First-principles data

TiNiGe [Pnma]
functional: r2SCAN
lowest ω_opt(Γ) (< 0 if imaginary): 112.3 cm⁻¹
coefficient of linear expansion at 300 K averaged over the three principal axes: 9.249 ppm/K
mode-averaged Grüneisen parameter at T = 300 K: 1.724
constant-pressure heat capacity (Cp) at 300 K: 69.09 J/(mol K)
entropy at 298.15 K: 80.31 J/(mol K)

Al4P2AsSb [I-4]
functional: r2SCAN
lowest ω_opt(Γ) (< 0 if imaginary): 103.9 cm⁻¹
coefficient of linear expansion at 300 K averaged over the three principal axes: 3.758 ppm/K
mode-averaged Grüneisen parameter at T = 300 K: 0.560
constant-pressure heat capacity (Cp) at 300 K: 172.08 J/(mol K)
entropy at 298.15 K: 197.28 J/(mol K)

In2Al3P5 [I-4m2]
functional: PET-OMAD-S (machine-learned potential)
lowest ω_opt(Γ) (< 0 if imaginary): 54.62 cm⁻¹
coefficient of linear expansion at 300 K averaged over the three principal axes: 2.612 ppm/K
mode-averaged Grüneisen parameter at T = 300 K: 0.368
constant-pressure heat capacity (Cp) at 300 K: 215.7 J/(mol K)
entropy at 298.15 K: 269.6 J/(mol K)

LaNi2Si2 [I4/mmm]
functional: PBEsol
lowest ω_opt(Γ) (< 0 if imaginary): 96.90 cm⁻¹
coefficient of linear expansion at 300 K averaged over the three principal axes: 10.21 ppm/K
mode-averaged Grüneisen parameter at T = 300 K: 1.655
constant-pressure heat capacity (Cp) at 300 K: 117.95 J/(mol K)
entropy at 298.15 K: 150.60 J/(mol K)

GaAl2NAs2 [Imm2]
functional: PBEsol
lowest ω_opt(Γ) (< 0 if imaginary): 84.49 cm⁻¹
coefficient of linear expansion at 300 K averaged over the three principal axes: 6.237 ppm/K
mode-averaged Grüneisen parameter at T = 300 K: 0.872
constant-pressure heat capacity (Cp) at 300 K: 127.02 J/(mol K)
entropy at 298.15 K: 152.46 J/(mol K)

BaSeO3 [P2_1/m]
functional: PBEsol
lowest ω_opt(Γ) (< 0 if imaginary): 67.88 cm⁻¹
coefficient of linear expansion at 300 K averaged over the three principal axes: 22.33 ppm/K
mode-averaged Grüneisen parameter at T = 300 K: 1.614
constant-pressure heat capacity (Cp) at 300 K: 104.35 J/(mol K)
entropy at 298.15 K: 138.95 J/(mol K)
experiment: standard entropy = 145.59 J/(mol K) (298.15 K, derived from Gibbs energy and enthalpy)

AgAlSiTe4 [I-4]
functional: PET-OMAD-S (machine-learned potential)
lowest ω_opt(Γ) (< 0 if imaginary): 45.07 cm⁻¹
coefficient of linear expansion at 300 K averaged over the three principal axes: 10.09 ppm/K
mode-averaged Grüneisen parameter at T = 300 K: 0.742
constant-pressure heat capacity (Cp) at 300 K: 164.85 J/(mol K)
entropy at 298.15 K: 283.08 J/(mol K)

MgCdGe2P4 [I-4]
functional: PET-OMAD-S (machine-learned potential)
lowest ω_opt(Γ) (< 0 if imaginary): 70.80 cm⁻¹
coefficient of linear expansion at 300 K averaged over the three principal axes: 4.654 ppm/K
mode-averaged Grüneisen parameter at T = 300 K: 0.582
constant-pressure heat capacity (Cp) at 300 K: 177.04 J/(mol K)
entropy at 298.15 K: 226.64 J/(mol K)

ScHf2B6 [P6/mmm]
functional: PET-OMAD-S (machine-learned potential)
lowest ω_opt(Γ) (< 0 if imaginary): 164.4 cm⁻¹
coefficient of linear expansion at 300 K averaged over the three principal axes: 4.691 ppm/K
mode-averaged Grüneisen parameter at T = 300 K: 1.051
constant-pressure heat capacity (Cp) at 300 K: 149.49 J/(mol K)
entropy at 298.15 K: 124.02 J/(mol K)

Nb2CrRu [Fm-3m]
functional: r2SCAN
lowest ω_opt(Γ) (< 0 if imaginary): 211.0 cm⁻¹
coefficient of linear expansion at 300 K averaged over the three principal axes: 5.700 ppm/K
mode-averaged Grüneisen parameter at T = 300 K: 1.622
constant-pressure heat capacity (Cp) at 300 K: 93.76 J/(mol K)
entropy at 298.15 K: 111.20 J/(mol K)

ZrNiSi2 [P4/nmm]
functional: PET-OMAD-S (machine-learned potential)
lowest ω_opt(Γ) (< 0 if imaginary): 150.8 cm⁻¹
coefficient of linear expansion at 300 K averaged over the three principal axes: 10.80 ppm/K
mode-averaged Grüneisen parameter at T = 300 K: 1.784
constant-pressure heat capacity (Cp) at 300 K: 89.96 J/(mol K)
entropy at 298.15 K: 98.08 J/(mol K)

RuAl2 [I4/mmm]
functional: r2SCAN
lowest ω_opt(Γ) (< 0 if imaginary): 259.4 cm⁻¹
coefficient of linear expansion at 300 K averaged over the three principal axes: 7.548 ppm/K
basal-plane linear expansion coefficient α_⊥ at 300 K: 6.313 ppm/K
linear thermal expansion coefficient parallel to the c axis at 300 K: 10.02 ppm/K
mode-averaged Grüneisen parameter at T = 300 K: 1.622
constant-pressure heat capacity (Cp) at 300 K: 64.71 J/(mol K)
experiment: RuAl2 (orthorhombic TiSi2 type, Fddd): heat capacity = 62.01 J/(mol K) (ceramic, 300 K, laser flash)

TiPtSi [F-43m]
functional: PBEsol
lowest ω_opt(Γ) (< 0 if imaginary): 258.3 cm⁻¹
coefficient of linear expansion at 300 K averaged over the three principal axes: 6.313 ppm/K
mode-averaged Grüneisen parameter at T = 300 K: 1.541
constant-pressure heat capacity (Cp) at 300 K: 67.14 J/(mol K)
entropy at 298.15 K: 78.27 J/(mol K)

Sc2InN3 [P2_1/m]
functional: r2SCAN
lowest ω_opt(Γ) (< 0 if imaginary): 114.8 cm⁻¹
coefficient of linear expansion at 300 K averaged over the three principal axes: 8.350 ppm/K
mode-averaged Grüneisen parameter at T = 300 K: 1.854
constant-pressure heat capacity (Cp) at 300 K: 119.34 J/(mol K)
entropy at 298.15 K: 111.00 J/(mol K)

TaZrWMo [F-43m]
functional: r2SCAN
lowest ω_opt(Γ) (< 0 if imaginary): 152.0 cm⁻¹
coefficient of linear expansion at 300 K averaged over the three principal axes: 6.698 ppm/K
mode-averaged Grüneisen parameter at T = 300 K: 1.763
constant-pressure heat capacity (Cp) at 300 K: 99.52 J/(mol K)
entropy at 298.15 K: 144.92 J/(mol K)

LiAlSi [F-43m]
functional: PBEsol
lowest ω_opt(Γ) (< 0 if imaginary): 348.9 cm⁻¹
coefficient of linear expansion at 300 K averaged over the three principal axes: 11.59 ppm/K
mode-averaged Grüneisen parameter at T = 300 K: 1.124
constant-pressure heat capacity (Cp) at 300 K: 63.75 J/(mol K)
entropy at 298.15 K: 60.69 J/(mol K)

CdZn2S3 [I-4m2]
functional: PBEsol
lowest ω_opt(Γ) (< 0 if imaginary): 60.02 cm⁻¹
coefficient of linear expansion at 300 K averaged over the three principal axes: 5.858 ppm/K
mode-averaged Grüneisen parameter at T = 300 K: 0.708
constant-pressure heat capacity (Cp) at 300 K: 136.92 J/(mol K)
entropy at 298.15 K: 190.26 J/(mol K)

Ti2MoGa [Fm-3m]
functional: PBEsol
lowest ω_opt(Γ) (< 0 if imaginary): 161.4 cm⁻¹
coefficient of linear expansion at 300 K averaged over the three principal axes: 7.915 ppm/K
mode-averaged Grüneisen parameter at T = 300 K: 1.536
constant-pressure heat capacity (Cp) at 300 K: 94.72 J/(mol K)
entropy at 298.15 K: 116.16 J/(mol K)

Ba2AgO2F [R-3m]
functional: PBEsol
lowest ω_opt(Γ) (< 0 if imaginary): 43.51 cm⁻¹
average high-frequency dielectric constant: 3.748
coefficient of linear expansion at 300 K averaged over the three principal axes: 16.29 ppm/K
mode-averaged Grüneisen parameter at T = 300 K: 1.412
constant-pressure heat capacity (Cp) at 300 K: 137.88 J/(mol K)
entropy at 298.15 K: 214.02 J/(mol K)

Ta3Mn [P4/mmm]
functional: r2SCAN
lowest ω_opt(Γ) (< 0 if imaginary): 126.8 cm⁻¹
coefficient of linear expansion at 300 K averaged over the three principal axes: 6.966 ppm/K
mode-averaged Grüneisen parameter at T = 300 K: 1.802
constant-pressure heat capacity (Cp) at 300 K: 98.60 J/(mol K)
entropy at 298.15 K: 141.36 J/(mol K)

Ge-III
functional: PBEsol
lowest ω_opt(Γ) (< 0 if imaginary): 49.99 cm⁻¹
coefficient of linear expansion at 300 K averaged over the three principal axes: 6.498 ppm/K
mode-averaged Grüneisen parameter at T = 300 K: 0.591
constant-pressure heat capacity (Cp) at 300 K: 23.50 J/(mol K)
entropy at 298.15 K: 34.86 J/(mol K)
experiment: Ge (Fd-3m): Grüneisen parameter = 0.76 (high-temperature value, thermal expansion); Ge (cubic, Fd-3m): standard entropy = 31.09 J/(mol K) (298.15 K); Ge (diamond, Fd-3m): linear thermal expansion coefficient = 5.57 10⁻⁶/K, heat capacity = 22.5 J/(mol K) (273 to 373 K)

Zr4CN3 [Cmmm]
functional: PET-OMAD-S (machine-learned potential)
lowest ω_opt(Γ) (< 0 if imaginary): 157.2 cm⁻¹
coefficient of linear expansion at 300 K averaged over the three principal axes: 6.218 ppm/K
mode-averaged Grüneisen parameter at T = 300 K: 1.632
constant-pressure heat capacity (Cp) at 300 K: 156.16 J/(mol K)
entropy at 298.15 K: 145.52 J/(mol K)

TaIrGe [F-43m]
functional: PBEsol
lowest ω_opt(Γ) (< 0 if imaginary): 181.3 cm⁻¹
coefficient of linear expansion at 300 K averaged over the three principal axes: 5.280 ppm/K
mode-averaged Grüneisen parameter at T = 300 K: 1.553
constant-pressure heat capacity (Cp) at 300 K: 71.10 J/(mol K)
entropy at 298.15 K: 96.90 J/(mol K)
average high-frequency dielectric constant: 18.28

Ti3Ge [Pm-3n]
functional: PBEsol
lowest ω_opt(Γ) (< 0 if imaginary): 135.5 cm⁻¹
coefficient of linear expansion at 300 K averaged over the three principal axes: 9.535 ppm/K
mode-averaged Grüneisen parameter at T = 300 K: 1.482
constant-pressure heat capacity (Cp) at 300 K: 98.48 J/(mol K)
entropy at 298.15 K: 123.28 J/(mol K)